Values from experiment

Q: What cell volume V has been measured for YSnPd2 (Fm-3m, 16 atoms per cell, diffraction)?
A: 303.3 Å³.

Task: give the experimental result for HoAs (Fm-3m, Z = 4, diffraction).
Answer: cell volume V 192 Å³

Q: What cell volume V has been measured for YFe8V4 (ThMn12 type, I4/mmm, 26 atoms per cell)?
A: 348.9 Å³.

Task: give the experimental result for Dy2Ge5Ru3 (P4/mnc, Z = 4, 298 K, diffraction).
Answer: cell volume V 680.2 Å³